First-principles data

Crystal  Symmetry  System  Functional  Average volume per atom [Å3/atom]  experiment
orthorhombic potassium beryllium selenide K2BeSe2  Ibam, #72  -  r2SCAN+rVV10  26.2  -
In2Al3As5  I-4m2  -  HSE  25.0  -
tetragonal ordered ZrTaTe0.25Se0.75  I4mm, #107  -  r2SCAN+D3(BJ)  20.8  -
rhombohedral barium calcium copper germanide BaCaCuGe  R3m, #160  -  GGA-PBEsol  31.3  -
orthorhombic thorium oxyfluoride  Pmmn, #59  -  SevenNet-0+D3(BJ) (machine-learned potential)  12.6  -
monoclinic intermetallic Ti3NbMo  C2/m, #12  -  r²SCAN  16.9  -
monoclinic indium titanium tungsten nitride InTiWN2  C2/m, #12  -  r²SCAN  13.3  -
CeV3(BO3)4  R32  -  r2SCAN+U  10.3  -
orthorhombic intermetallic Y2TaCo2  Immm, #71  under biaxial strain of -1.5% in the (001) plane  SevenNet-0 (machine-learned potential)  19.0  -
rhombohedral radium platinum hydride RaPtH6  R-3m, #166  -  r²SCAN  12.9  -
Pb4Se2TeS  Cm  -  GFN1-xTB (tight binding)  26.2  -
Li5HF4  R-3m  +3% biaxial strain in the (0001) plane  GGA-PBEsol  8.4  -
SrCaAg2As2  P-3m1  -  r²SCAN  23.6  -
trigonal ordered In0.5Ga0.5Se0.5S0.5  P-3m1, #164  -  HSE  28.3  -
Ba2Ag2Se3  C2/m  -  r2SCAN+rVV10  28.1  -
Zr3Nb2Ge3  P63/mcm  -  r²SCAN  18.6  -
tetragonal intermetallic GdLuTi4Ir4  P4/nmm, #129  2:2 superlattice  GGA-PBEsol  18.7  -
monoclinic copper gold germanide Cu6Au3Ge  P2_1/m, #11  -  r²SCAN  13.8  -
trigonal intermetallic In7Sn2  P-31m, #162  under biaxial strain of +1.6% in the (11-20) plane  GGA-PBEsol  26.3  -
orthorhombic intermetallic Ni3Pd3Sn2  Pmmm, #47  -  r²SCAN  14.3  -
orthorhombic calcium copper magnesium oxide CaCuMg14O16  Pmmm, #47  -  r2SCAN+U  9.6  -
orthorhombic Mg5CdTeS2Se3  Pmm2, #25  -  PET-OMat-S (machine-learned potential)  21.4  -
rhombohedral barium strontium copper arsenide Ba2SrCu3As3  R32, #155  -  r2SCAN+D3(BJ)-ATM  23.8  -
tetragonal intermetallic HfNb2Mo  P4/mmm, #123  -  r²SCAN  18.3  -
monoclinic C6H14Bi2I8N2O4S2  P2_1, #4  -  r2SCAN+rVV10  18.8  volume 19.12 Å³/atom (296 K, diffraction)
triclinic nickel manganese oxide NiMnO3  P-1, #2  -  r²SCAN  9.6  -
monoclinic KBaBO3  C2/m, #12  -  r²SCAN  15.4  -
orthorhombic AgCNS  -  under biaxial strain of +1% in the (001) plane  r²SCAN  20.1  unstrained AgCNS (Pnnm): volume 20.16 Å³/atom (diffraction)
trigonal TiCr2SiC4  P3m1, #156  -  optPBE-vdW  11.1  -
cubic ordered Mg0.5Cd0.5  Pm-3m, #221  -  r2SCAN+rVV10  20.6  Mg0.5Cd0.5 (Pmma): volume 21.31 Å³/atom (diffraction)
triclinic zinc molybdate  P-1, #2  -  GGA-PBEsol  14.4  volume 14.27 Å³/atom (diffraction)
UMo6S8  R-3  +2% biaxial strain in the (10-10) plane  PET-OMat-S (machine-learned potential)  18.5  -